{"formula": "Ge₂RuZr₂", "sg": "P4/mbm", "case": "-0.5% [110] uniaxial strain", "xc": "HSEsol", "cell volume per atom [A^3/atom]": 16.9}
{"formula": "Hf4RhZn", "sg": "P4/mmm", "xc": "MACE-MPA-0 (machine-learned potential)", "cell volume per atom [A^3/atom]": 19.2}
{"formula": "La3CoSi3", "sg": "C2/m", "xc": "r²SCAN", "cell volume per atom [A^3/atom]": 23.4}
{"formula": "Na6BP(PO4)2", "sg": "Imm2", "xc": "r2SCAN+rVV10", "cell volume per atom [A^3/atom]": 13.7}
{"formula": "ordered Mg₀.₂₅Cd₀.₅Zn₀.₂₅O", "sg": "Imma", "xc": "r²SCAN", "cell volume per atom [A^3/atom]": 11.3}
{"formula": "LiSrAs", "sg": "P4/nmm", "xc": "HISS+SOC", "cell volume per atom [A^3/atom]": 23.2, "lab value": "LiSrAs (Pnma): volume = 23.13 Å³/atom (295 K, diffraction)"}
{"formula": "lapieite (CuNiS₃Sb)", "xc": "r²SCAN", "cell volume per atom [A^3/atom]": 18.8}
{"formula": "ZnZr", "sg": "Pm3̄m", "xc": "r²SCAN", "cell volume per atom [A^3/atom]": 18.4, "lab value": "volume = 18.56 Å³/atom (diffraction)"}